1. KHCO3 (P21/c): HSE06 hybrid DFT calculated electronic band gap 7.20 eV
2. HfOS (P213), (210) surface, ending in O over OS, from the bulk band edges: HSE06 hybrid DFT surface electron affinity (EA) 3.27 eV
3. LiRhSn$_{4}$ (I4/mcm, #140): r2SCAN meta-GGA ε$_{1}$ at 633 nm -4.3, optical dielectric constant (imaginary part, 633 nm) 28
4. CoGeTeO$_{6}$ (P-42$_{1}$m, #113): r2SCAN+U calculated electronic band gap 0.00 eV
5. SrGeVO$_{5}$ (C2/c, #15): r2SCAN+U C$_{46}$ 19.1 GPa
6. Cu$_{2}$OCl$_{2}$ (Fddd, #70), at 300 kelvin: r2SCAN meta-GGA 50% thermal conductivity accumulation frequency 47 cm-1, 90% thermal conductivity accumulation frequency 175 cm-1
7. CuTa$_{2}$O$_{6}$ (copper(II) tantalate) (P-1, #2), point defect $\mathrm{Hf_{Ta}}$, 1 out of 8: DFT (PBEsol) (remark: not the ground state) net spin magnetisation per cell 3 μB, maximum site-projected spin moment 0.528 μB
8. ordered LaPd$_{2}$Sb$_{1.5}$P$_{0.5}$ (P-4m2, #115): r2SCAN meta-GGA average volume of lanthanum atoms by Bader partitioning 22.9 Å^3, average volume of palladium atoms by Bader partitioning 20.3 Å^3, average volume of antimony atoms by Bader partitioning 23.8 Å^3, average volume of phosphorus atoms by Bader partitioning 20.0 Å^3
9. TlAgPa2N4 (P-3m1): r2SCAN meta-GGA density ρ 9.69 g/cm3, ΔE vs. competing phases 209 meV atom⁻¹, cohesion energy 5.69 eV/atom
10. LiPaAsN (P4/nmm, #129): r2SCAN shifted to the HSE06 gap refractive index extrapolated to infinite wavelength 3.99, optical permittivity ε$_{opt}$ 15.9, n(589 nm) 4.34, long-wavelength birefringence 0.545, birefringence value (Δn) at λ = 589 nm 0.009, absorption threshold for vertical transitions at α = 1 μm⁻¹ 0.71 eV
11. Ba2ScAg3Sb4 (P-4m2): r2SCAN+rVV10 5s orbital population per Sb atom (occupied states) 1.7, centroid of the occupied Sb 5s PDOS (E$_{F}$ = 0) -9.87 eV, 5p orbital population per Sb atom (occupied states) 4.2, centroid of the occupied Sb 5p PDOS (E$_{F}$ = 0) -3.18 eV
12. Ag$_{4}$ZnF$_{6}$ (P4/mnc, #128): r2SCAN meta-GGA average volume of silver atoms by Bader partitioning 17.6 Å^3, average volume of zinc atoms by Bader partitioning 7.9 Å^3, average volume of fluorine atoms by Bader partitioning 12.3 Å^3
13. Bi3SbTe2 (C2/c), (11-1) surface: r2SCAN+rVV10 surface energy γ 0.31 J/m²
14. BaUS$_{3}$ (Imma, #74): r2SCAN+rVV10 shifted to the HSE06 gap refractive index extrapolated to infinite wavelength 2.40, optical permittivity ε$_{opt}$ 5.78, long-wavelength birefringence 0.040, birefringence value (Δn) at λ = 589 nm 0.119, absorption threshold for vertical transitions at α = 1 μm⁻¹ 2.31 eV
15. Ti$_{3}$ZnO (Pm-3m, #221): r2SCAN meta-GGA atomic volume 13.7 Å^3/atom
16. M-yttrium orthotantalate, point defect $\mathrm{V_{Ta}}$: r2SCAN with HSE06 band edges (remark: further charges may be stable) triple donor level (3+/2+) above E$_{v}$ 0.38 eV, triple donor level (3+/2+) below E$_{c}$ 5.34 eV, transition level (2+/0) above E$_{v}$ 1.16 eV, transition level (2+/0) below E$_{c}$ 4.55 eV, acceptor level (0/-) above E$_{v}$ 2.04 eV, acceptor level (0/-) below E$_{c}$ 3.67 eV
17. CrCm$_{2}$O$_{6}$ (C2/c, #15): HSE06 hybrid DFT calculated electronic band gap 2.57 eV
18. FeGaRuO$_{6}$ (P-31c, #163): r2SCAN+U density of electronic states at ε$_{F}$ 0.25 per eV per atom
19. Ti2Te3S3 (Pm): r2SCAN+rVV10 formation energy from the elements -0.82 eV/atom
20. Sc$_{2}$HfAs$_{3}$ (I4/mmm, #139): r2SCAN meta-GGA modulus of the hafnium nuclear quadrupole coupling e²Qq/h 625 MHz, frequency of the uppermost Hf NQR line 134 MHz
21. ErSc$_{2}$In$_{3}$Se$_{6}$ (C2/m, #12): r2SCAN+rVV10 formation energy from the elements -1.40 eV/atom
22. CsAlBr4 (Pnma): HSE06 hybrid DFT optical permittivity ε$_{opt}$ 2.74, refraction index 1.66, birefringence Δn 0.006, R (below E$_{g}$) 0.061, electronic polarizability 19.2 Å³ per formula unit
23. Nb6C5 on diamond(001): r2SCAN meta-GGA interface energy 4.74 J/m²
24. LuNiAl (P-62m, #189): r2SCAN meta-GGA rms Fermi velocity 0.46 ×10⁶ m/s, Allen–Dynes logarithmically averaged phonon energy 14 meV, Allen–Dynes root-mean-square phonon frequency ω$_{2}$ 19 meV, electron-phonon coupling constant λ times mean square phonon energy 140 meV², phonon energy at which the cumulative electron-phonon coupling λ(ω) reaches half its total 13 meV, phonon cutoff energy 40 meV
25. InGaO$_{3}$ II, point defect $\mathrm{Si_{Ga}}$, optimal growth conditions for forming the defect: r2SCAN with HSE06 band edges E$_{form}$ at the VBM (q = +1) -2.28 eV, E$_{form}$ at the VBM (q = 0) 0.97 eV
26. zinc-blende cadmium(II) selenide: r2SCAN+rVV10 atomic volume 28.4 Å^3/atom; vs observed: CdSe (P63mc): volume 28.05 Å³/atom (diffraction)
27. Rb2PtTe2 (Immm): PBEsol on HSE06 bands with spin–orbit coupling mean mobility of electrons over crystal directions at room temperature 28.59 cm2/V·s
28. SrNi(SO4)2 (R-3), at 300 K: r2SCAN+U frequency at 50% cumulative lattice thermal conductivity for 100 nm grains 85 cm-1, frequency at 90% cumulative lattice thermal conductivity for 100 nm grains 209 cm-1
29. Sc6MgIn (P4/mmm), (101) surface, ending in half a plane of ScMg over 2 Sc: r2SCAN meta-GGA E$_{vac}$ − E$_{F}$ 3.11 eV
30. 4H-carborundum, $\mathrm{Ru_{i}}$ migration, q = +2: r2SCAN meta-GGA (remark: this method missed its lab check) diffusion barrier in the (0 0 1) plane 3.26 eV
31. MoZn$_{6}$ (Fm-3m, #225): r2SCAN meta-GGA spin polarization at E$_{F}$ -72 %
32. ZrCuGeAs (P4/nmm), holes: r2SCAN with spin–orbit coupling (remark: The undoped crystal's own electrons and holes change the coefficient by 10 μV/K or more up to 10²¹ per cm³ at 300 K, up to 10²¹ at 600 K and up to 10²¹ at 900 K, and the second set's often at heavier doping and lower temperature too. Those values, of which some even have their sign reversed, hang on the overlap, and on giving electrons and holes the same relaxation time. r2SCAN can close a real gap) absolute Seebeck coefficient S(T = 300 K) at doping level N = 1e+18 cm⁻³ -9 μV/K, absolute Seebeck coefficient S(T = 300 K) at doping level N = 1e+19 cm⁻³ -9 μV/K, absolute Seebeck coefficient S(T = 300 K) at doping level N = 1e+21 cm⁻³ -4 μV/K